Measured properties

| formula | volume of the unit cell, lab-measured |
|---|---|
| Sc2C (R-3m, hexagonal axes, Z = 3, 295 K, powder X-ray diffraction) | 157.6 Å³, or 17.52 Å³ per atom |
| BeNi (CsCl type, Pm-3m, Z = 1) | 17.9 Å³, or 8.95 Å³ per atom |
| K3CO3F (R-3c, hexagonal axes, Z = 6) | 781.2 Å³, or 16.27 Å³ per atom |
| HfTl2Se3 (P21/m, Z = 2, 296 K, diffraction) | 333.4 Å³, or 27.78 Å³ per atom |
| LiH (Fm-3m, 8 atoms per cell) | 68.92 Å³, or 8.62 Å³ per atom |
| UPt2Ge2 (CaBe2Ge2 type, P4/nmm, 10 atoms per cell) | 182.8 Å³, or 18.28 Å³ per atom |